Task: estimate the optPBE-vdW result for LuScIn2 intermetallic in No. 123.
Answer: volume 24.0 Å^3/atom

Q: What does r2SCAN+rVV10 give for C10H7ClN4 in No. 2?
A: The volume is 10.1 Å^3/atom.
Experiment gives it a volume of 11.31 Å³/atom (293 K, diffraction).

Task: estimate the r²SCAN result for ZnCaOSe in No. 36.
Answer: volume 19.0 Å^3/atom

Q: What does RPBE give for ThCr2Si2-type Pd2BaAs2?
A: The volume is 22.4 Å^3/atom.

Q: What does r²SCAN give for Sr2Zn3Ga5 in Ibam?
A: The volume is 20.2 Å^3/atom.

Task: estimate the optB88-vdW result for Zn2SrCs2Se2S2 in No. 12.
Answer: volume 29.9 Å^3/atom

Q: What does r²SCAN give for the vanadium gallium sulfide V2GaS4 in No. 141?
A: The volume is 18.3 Å^3/atom.

Task: estimate the r2SCAN+D4 result for MoSeS in No. 164.
Answer: volume 19.4 Å^3/atom

Q: What does PET-OMat-S (machine-learned potential) give for B20 RuGe in P213 (+0.75% uniaxial strain along [001])?
A: The volume is 14.7 Å^3/atom.

Q: What does r2SCAN+rVV10 give for the lead gadolinium selenide PbGd4Se3 in No. 166?
A: The volume is 26.1 Å^3/atom.

Task: estimate the HSE06+D3 result for YSbSe4 in Pnma.
Answer: volume 24.8 Å^3/atom

Task: estimate the r²SCAN result for Ga2In2Se3S in No. 42.
Answer: volume 25.5 Å^3/atom

Q: What does HSE06+D3 give for Sn2Bi2Te2Se3 in No. 164?
A: The volume is 28.6 Å^3/atom.

Task: estimate the PBEsol result for Hf4RhIn intermetallic in No. 123.
Answer: volume 19.9 Å^3/atom

Task: estimate the r²SCAN result for Cm5PS4 in No. 166.
Answer: volume 22.7 Å^3/atom

Q: What does r2SCAN+rVV10 give for Ag2MgSnTe4 in I-42m?
A: The volume is 33.1 Å^3/atom.

Q: What does PBEsol give for Hg2Zn3MgTe2Se4 in No. 8?
A: The volume is 27.0 Å^3/atom.

Q: What does r²SCAN give for the terbium manganese antimonide TbMnSb2 in No. 129?
A: The volume is 24.7 Å^3/atom.

Q: What does r²SCAN give for Y5Ga2Sn2 intermetallic in No. 64?
A: The volume is 26.9 Å^3/atom.

Q: What does rSCAN give for Ti3Sn intermetallic in No. 221?
A: The volume is 17.8 Å^3/atom.

Q: What does r²SCAN give for ZrTaSb in I4/mmm?
A: The volume is 21.1 Å^3/atom.

Q: What does r²SCAN give for V2MnCo9 intermetallic in No. 123?
A: The volume is 11.2 Å^3/atom.

Task: estimate the MS0 result for Y2HfIr3 intermetallic in No. 123.
Answer: volume 18.8 Å^3/atom

Task: estimate the r2SCAN+D4 result for Ca2Sr6N4Se in No. 160.
Answer: volume 26.5 Å^3/atom